Simulation summary

Calculations on Fe2B2O5 (P-1) with vdW-DF3-opt2 yield a length of lattice vector a of 3.097 Å, a unit-cell edge length b of 6.472 Å, a cell parameter along the c axis of 8.862 Å, an interaxial angle alpha of 102.63 degrees, a lattice angle β of 88.04 degrees and a lattice angle γ of 94.63 degrees. In the lab, it shows a = 3.239, b = 6.168, c = 9.387 Å (single crystal, single-crystal X-ray diffraction, on the paper's own axes).
Calculations on Be2MgTe3 (Cc) with r²SCAN+rVV10 yield a mean Bader charge on magnesium atoms of 1.59 e, a mean Bader charge on beryllium atoms of 1.55 e and a mean Bader charge on tellurium atoms of -1.57 e.
With r²SCAN+rVV10 with HSE06 band edges, we obtain for an O substitutional on I in I3Pt (C2/c) (site 8f at 0.14 0.1 0.12) a zero-phonon line for hole capture in charge state -1 of 0.67 eV, a Franck–Condon relaxation energy on hole trapping by the -1 charge state of 0.11 eV, an average phonon energy for hole capture in charge state -1 of 21 meV, a lower bound on the HR factor for hole capture at charge -1 of 5.1, a classical NMP hole-capture barrier (initial charge state -1) of 0.73 eV and a photoluminescence peak energy for radiative recombination of a valence-band hole with the defect in charge state -1 of 0.56 eV.
Calculations on CaMgRh2Si2 (P-3m1) with PET-OMat-S (machine-learned potential) yield a V/N of 18 Å3/atom.